r²SCAN run on half-Heusler yttrium palladium bismuthide finished: K/μ = 2.06, longitudinal wave velocity = 3.98 km/s, transverse elastic wave velocity vt = 2.16 km/s, mean sound velocity vm = 2.41 km/s, Debye temperature θD = 246 K, amorphous limit of the lattice thermal conductivity = 0.54 W/m-K
r²SCAN run on MnFeIr2 in P4/mmm (remark: metallic, and in good metals electrons carry most of the heat) finished: K/μ = 1.77, longitudinal wave velocity = 5.18 km/s, transverse elastic wave velocity vt = 2.94 km/s, mean sound velocity vm = 3.27 km/s, Debye temperature θD = 408 K, amorphous limit of the lattice thermal conductivity = 1.1 W/m-K
r²SCAN run on AuGd2 in Pnma, #62 (remark: metallic, and in good metals electrons carry most of the heat) finished: K/μ = 2.93, longitudinal wave velocity = 2.90 km/s, transverse elastic wave velocity vt = 1.41 km/s, mean sound velocity vm = 1.58 km/s, Debye temperature θD = 157 K, amorphous limit of the lattice thermal conductivity = 0.35 W/m-K
r²SCAN run on WRu6Al5 in Cmmm (remark: metallic, and in good metals electrons carry most of the heat) finished: K/μ = 1.88, longitudinal wave velocity = 6.60 km/s, transverse elastic wave velocity vt = 3.68 km/s, mean sound velocity vm = 4.10 km/s, Debye temperature θD = 512 K, amorphous limit of the lattice thermal conductivity = 1.4 W/m-K
r²SCAN run on Al8Ag3Ca3 in Immm, #71 (remark: metallic, and in good metals electrons carry most of the heat) finished: K/μ = 1.46, longitudinal wave velocity = 5.79 km/s, transverse elastic wave velocity vt = 3.46 km/s, mean sound velocity vm = 3.83 km/s, Debye temperature θD = 419 K, amorphous limit of the lattice thermal conductivity = 0.96 W/m-K
r²SCAN run on PdGdKO3 in C2/m, #12 finished: K/μ = 1.81, longitudinal wave velocity = 4.82 km/s, transverse elastic wave velocity vt = 2.72 km/s, mean sound velocity vm = 3.03 km/s, Debye temperature θD = 365 K, amorphous limit of the lattice thermal conductivity = 0.94 W/m-K
r2SCAN+rVV10 run on Bi2YbCaK2 in P-4m2, #115 finished: K/μ = 1.93, longitudinal wave velocity = 2.56 km/s, transverse elastic wave velocity vt = 1.42 km/s, mean sound velocity vm = 1.58 km/s, Debye temperature θD = 138 K, amorphous limit of the lattice thermal conductivity = 0.26 W/m-K
r²SCAN run on NbV2Ge6 in C222 (remark: metallic, and in good metals electrons carry most of the heat) finished: K/μ = 1.30, longitudinal wave velocity = 6.19 km/s, transverse elastic wave velocity vt = 3.81 km/s, mean sound velocity vm = 4.20 km/s, Debye temperature θD = 507 K, amorphous limit of the lattice thermal conductivity = 1.3 W/m-K
r²SCAN run on B2 cobalt aluminide (remark: metallic, and in good metals electrons carry most of the heat) finished: K/μ = 1.29, longitudinal wave velocity = 7.57 km/s, transverse elastic wave velocity vt = 4.68 km/s, mean sound velocity vm = 5.16 km/s, Debye temperature θD = 683 K, amorphous limit of the lattice thermal conductivity = 1.9 W/m-K [expt.: Debye temperature 630 K (calorimetric, adiabatic low-temperature calorimetry)]
r²SCAN run on AlMg4La5 in P4/mmm, #123 (remark: metallic, and in good metals electrons carry most of the heat) finished: K/μ = 1.68, longitudinal wave velocity = 3.83 km/s, transverse elastic wave velocity vt = 2.20 km/s, mean sound velocity vm = 2.45 km/s, Debye temperature θD = 232 K, amorphous limit of the lattice thermal conductivity = 0.47 W/m-K
r²SCAN run on GaZn2La6 in Fmmm, #69 (remark: metallic, and in good metals electrons carry most of the heat) finished: K/μ = 1.64, longitudinal wave velocity = 3.28 km/s, transverse elastic wave velocity vt = 1.90 km/s, mean sound velocity vm = 2.11 km/s, Debye temperature θD = 201 K, amorphous limit of the lattice thermal conductivity = 0.40 W/m-K
r2SCAN+rVV10 run on CsBaVS4 in Pnma finished: K/μ = 2.18, longitudinal wave velocity = 3.41 km/s, transverse elastic wave velocity vt = 1.82 km/s, mean sound velocity vm = 2.04 km/s, Debye temperature θD = 198 K, amorphous limit of the lattice thermal conductivity = 0.42 W/m-K
r²SCAN run on ScCoIrSn in F-43m (remark: metallic, and in good metals electrons carry most of the heat) finished: K/μ = 2.14, longitudinal wave velocity = 4.94 km/s, transverse elastic wave velocity vt = 2.65 km/s, mean sound velocity vm = 2.96 km/s, Debye temperature θD = 349 K, amorphous limit of the lattice thermal conductivity = 0.90 W/m-K
r²SCAN run on Cu2PtMgSc4 in R-3m, #166 (remark: metallic, and in good metals electrons carry most of the heat) finished: K/μ = 2.46, longitudinal wave velocity = 4.79 km/s, transverse elastic wave velocity vt = 2.46 km/s, mean sound velocity vm = 2.76 km/s, Debye temperature θD = 310 K, amorphous limit of the lattice thermal conductivity = 0.77 W/m-K
r2SCAN+U run on HfMn2Ba3O9 in P63/mmc, #194 finished: K/μ = 1.65, longitudinal wave velocity = 6.14 km/s, transverse elastic wave velocity vt = 3.55 km/s, mean sound velocity vm = 3.95 km/s, Debye temperature θD = 496 K, amorphous limit of the lattice thermal conductivity = 1.3 W/m-K
r²SCAN run on Sm2Mn12P7 in P-6 (remark: metallic, and in good metals electrons carry most of the heat) finished: K/μ = 1.18, longitudinal wave velocity = 5.41 km/s, transverse elastic wave velocity vt = 3.41 km/s, mean sound velocity vm = 3.75 km/s, Debye temperature θD = 459 K, amorphous limit of the lattice thermal conductivity = 1.1 W/m-K